Task: estimate the r²SCAN+rVV10 result for orthorhombic EuICl [Pnma, orthorhombic].
Answer: mean Bader charge (Eu) 1.54 e, mean Bader charge (I) -0.72 e and mean Bader charge (Cl) -0.82 e

Q: What does r2SCAN give for monoclinic BaGa7 [C2/m, monoclinic]?
A: The nearest neighbours (Ga–Ga) is 2.43 Å and the nearest neighbours (Ba–Ga) is 3.49 Å.

Q: What does r²SCAN+rVV10 give for Cd2Al4Cr3Te12 [P-3m1]?
A: The volume is 28.1 Å³/atom.

Q: What does r²SCAN+D4 give for orthorhombic TbB [Cmcm, orthorhombic]?
A: The shear modulus is 47 GPa and the Young's modulus is 114 GPa.

Q: What does HSE06 give for monoclinic CrTa2O5N [P21, monoclinic]?
A: The sizes of the largest moments within atomic spheres (Cr) is 2.46 μB.

Q: What does optB88-vdW give for ilmenite-type ZnSiO3(11-20) [R-3, rhombohedral] (9.5 Å slab)?
A: The surface electron affinity is 4.09 eV.

Q: What does HSE06 + spin-orbit coupling give for conduction-band electrons in orthorhombic LiSr2NH2 [Pnma, orthorhombic]?
A: The highest power factor over relaxation time (300 K) is 10 ×10¹⁰ W/(m K² s), the highest power factor over relaxation time (600 K) is 31 ×10¹⁰ W/(m K² s) and the highest power factor over relaxation time (900 K) is 44 ×10¹⁰ W/(m K² s).

Task: estimate the r²SCAN+U result for Ag2Ni3F8 [C2/m].
Answer: rms displacement along one axis at 0 K (Ag) 0.047 Å, rms displacement along one axis at 0 K (Ni) 0.043 Å and rms displacement along one axis at 0 K (F) 0.063 Å

Q: What does vdW-DF-C09 give for trigonal HfTiVS6 [P312, trigonal]?
A: The volume is 18.7 Å³/atom.

Task: estimate the r²SCAN+rVV10 result for trigonal PI3 [P-31m, trigonal].
Answer: electron mass (in the ab plane) 0.75 m_e and electron mass (along c) 1.1 m_e

Task: estimate the HISS result for body-centered cubic Na (under biaxial strain of -1.5% in the (111) plane) (remark: doubtful: differences from other cells or methods may come from unequal k-meshes, smearings or other settings).
Answer: mean in-plane stress, positive in tension -0.296 GPa

Q: What does r²SCAN with HSE06 band edges give for Dy on In's site in InGa3O6 [P-1]?
A: The emission width at 300 K (electron capture at charge +1) is 0.67 eV.

Task: estimate the r²SCAN+rVV10 result for cubic Fr2RbAmCl6 [Fm-3m, cubic].
Answer: effective density of valence states at 300 K 1.1e+21 per cm³, distance to the next valence band of its spin 0.00 eV and distance to the valence top of the other spin 1.86 eV

Q: What does MACE-MPA-0 (machine-learned potential) give for yellow-phase CsPbI3?
A: The volume is 48.7 Å³/atom.
In the lab, CsPbI3 (Pnma) shows a volume of 44.51 Å³/atom (295 K, diffraction).

Task: estimate the r2SCAN result for a neutral Cu vacancy in Pd3Au4Cu [C2/m] (32-atom cell) (remark: doubtful: the average over energy may be far from the value at the Fermi level itself, and can even change the other way).
Answer: density of states within about 0.4 eV of the Fermi level 0.523 states/eV per atom

Q: What does PBEsol give for orthorhombic Fr2CuAgO4 [Amm2, orthorhombic] (+3% [100] uniaxial strain)?
A: The energy relative to the unstrained cell is 7.871 meV/atom and the uniaxial stress, positive in tension is 3.587 GPa.

Q: What does r²SCAN+rVV10 give for P-62m Pd2Si(0001) on Fm-3m Rh2P(111)?
A: The work of separation is 3.29 J/m², the shortest distance across is 2.30 Å and the contact potential is -0.15 eV.

Task: estimate the PBEsol result for rhombohedral Lu3MoO [R-3c, rhombohedral].
Answer: density of states within about 0.2 eV of the Fermi level 0.541 states/eV per atom

Task: estimate the r2SCAN result for monoclinic ScSbO4 [P21/c, monoclinic] (300 K).
Answer: lattice thermal conductivity within one 100 nm grain (a) 11 W/(m K), lattice thermal conductivity within one 100 nm grain (b) 11 W/(m K) and lattice thermal conductivity within one 100 nm grain (c) 13 W/(m K)

Q: What does r2SCAN give for monoclinic Pd5Te(001) [C2/m, monoclinic] (top layer Te, then Pd)?
A: The work function is 4.69 eV.

Q: What does r²SCAN + spin-orbit coupling give for hole carriers in tetragonal Ag2InGaSe4 [I-4, tetragonal] (remark: The undoped crystal's own electrons and holes change the coefficient by 10 μV/K or more up to 10¹⁸ per cm³ at 600 K and up to 10¹⁹ at 900 K, and the second set's often at heavier doping and lower temperature too. Those values, of which some even have their sign reversed, hang on the gap, and on giving electrons and holes the same relaxation time. r2SCAN usually makes a gap too narrow. HSE06 gives these bands a gap of 1.15 eV)?
A: The Seebeck coefficient at 900 K (doping 1e+18 per cm³) is -66 μV/K, the Seebeck coefficient at 900 K (doping 1e+19 per cm³) is 467 μV/K, the Seebeck coefficient at 900 K (doping 1e+20 per cm³) is 311 μV/K and the Seebeck coefficient at 900 K (doping 1e+21 per cm³) is 148 μV/K.

Q: What does r2SCAN give for CuAgGa [P4/nmm]?
A: The mean Bader charge (Cu) is -0.11 e, the mean Bader charge (Ag) is -0.09 e and the mean Bader charge (Ga) is 0.20 e.

Task: estimate the HSE06 result for Cu4In3AlSe8 [P1].
Answer: computed band gap 1.08 eV
In experiments on CuIn0.75Al0.25Se2 (alloy, I-42d), the band gap is 1.25 eV (film, long-wavelength edge of solar-cell quantum efficiency).

Task: estimate the r2SCAN result for orthorhombic Y2Pd3In5 [Cmc21, orthorhombic].
Answer: resistivity times mean free path along worst axis 63.9 ×10⁻¹⁶ Ω m²